DFT results

AsSeS (space group P2₁), p-type conduction by HSE06 + SOC -> highest power factor normalised by the relaxation time at 300 K 9.8 ×10¹⁰ W/(m K² s), highest power factor normalised by the relaxation time at 600 K 22 ×10¹⁰ W/(m K² s), highest power factor normalised by the relaxation time at 900 K 30 ×10¹⁰ W/(m K² s)
brannerite-type MgV₂O₆ by optB86b-vdW -> length of lattice vector a 9.328 angstrom, cell parameter along the b axis 3.466 angstrom, c-axis length 6.737 angstrom, angle β between lattice vectors a and c 112.91 degrees; vs experiment: a = 9.279, b = 3.502, c = 6.731 Å (powder, X-ray diffraction, on the paper's own axes)
Li₂PtH₆ (space group Fm3̄m), Pt vacancy by HSE06 -> transition level (2+/0) above Ev 3.55 eV, transition level (2+/0) below Ec 0.35 eV
Y₃AlN (space group Pm3̄m), (111) biaxial strain, ε = +1.6% by PBEsol -> ab-plane electron-phonon resistivity at 300 K 24.61 μΩ cm, c-axis ρe-ph at 300 K 24.10 μΩ cm, electron-phonon interaction constant lambda 0.210, electronic mean free path ℓ at 300 K 9.742 nm
KNaSi₂O₅ (space group P2₁/c) by r2SCAN+rVV10 -> net magnetization 0.00 μ_B/atom
Ag2ReCl6 (space group Fm-3m) by evGW@r2SCAN -> calculated band-gap energy 2.45 eV
K₂TlCrBr₆ (space group P2₁/c) by r2SCAN+U+rVV10 -> mean atomic volume 31.7 Å^3/atom
Ag3SeF2 (space group Immm) by LDA -> DOS within ~0.2 eV of EF 0.276 states/eV per atom
RhRuO₄ (space group I4₁md) by HSE06 -> largest magnitude of the magnetisation integrated over one Ru-centred atomic sphere 1.00 μ_B, largest magnitude of the magnetisation integrated over one Rh-centred atomic sphere 0.42 μ_B
MnS₆F₂ (space group C2/m) by LDA+U -> net magnetization 0.56 μ_B/atom
Mn₂AlB₂ MAB phase (space group Cmmm), under uniaxial strain of -1% in the [100] direction by PBEsol+DMFT -> maximum long-time d-shell magnetic moment in the paramagnetic phase 0.493 μ_B, highest instantaneous on-site magnetic moment of the d electrons 1.870 μ_B, m*/m_band 1.643
ordered Co₃Ge₀.₅Si₀.₅ (space group P4/mmm) by r2SCAN -> largest atomic magnetic moment 1.98 μ_B, magnetization 1.18 T, Fermi-level spin polarization magnitude 29 %, energy advantage of parallel spin alignment over the best alternative arrangement 130 meV per magnetic atom
MgGa₂SiAs₄ (space group I4̄2m) by r2SCAN -> √⟨u_c²⟩ of Mg at 298 K 0.114 angstrom, √⟨u_⊥c²⟩ of Mg at 298 K 0.106 angstrom, √⟨u_c²⟩ of Ga at 298 K 0.098 angstrom, √⟨u_⊥c²⟩ of Ga at 298 K 0.095 angstrom, √⟨u_c²⟩ of Si at 298 K 0.083 angstrom, √⟨u_⊥c²⟩ of Si at 298 K 0.088 angstrom
MnSnTeO6 (space group P321) by r2SCAN+U -> effective mass of conduction electrons within the a–b plane 0.30 m₀, electron effective mass me* along the c direction 0.36 m₀
AgScSe₂ (space group P3̄m1), Se self-interstitial, at the allowed chemical potentials that minimize its formation energy by r2SCAN with HSE06 band edges -> formation energy (charge +2, Fermi level at VBM) 2.61 eV, formation energy (charge +1, Fermi level at VBM) 2.15 eV, formation energy (charge 0, Fermi level at VBM) 2.26 eV, formation energy (charge -1, Fermi level at VBM) 4.05 eV, formation energy (charge -2, Fermi level at VBM) 4.64 eV
Ba₄Sb₂N (space group I4/mmm) by r2SCAN+rVV10 -> wavelength of the reflectance dip 390 nm, reflectivity at the dip 26 %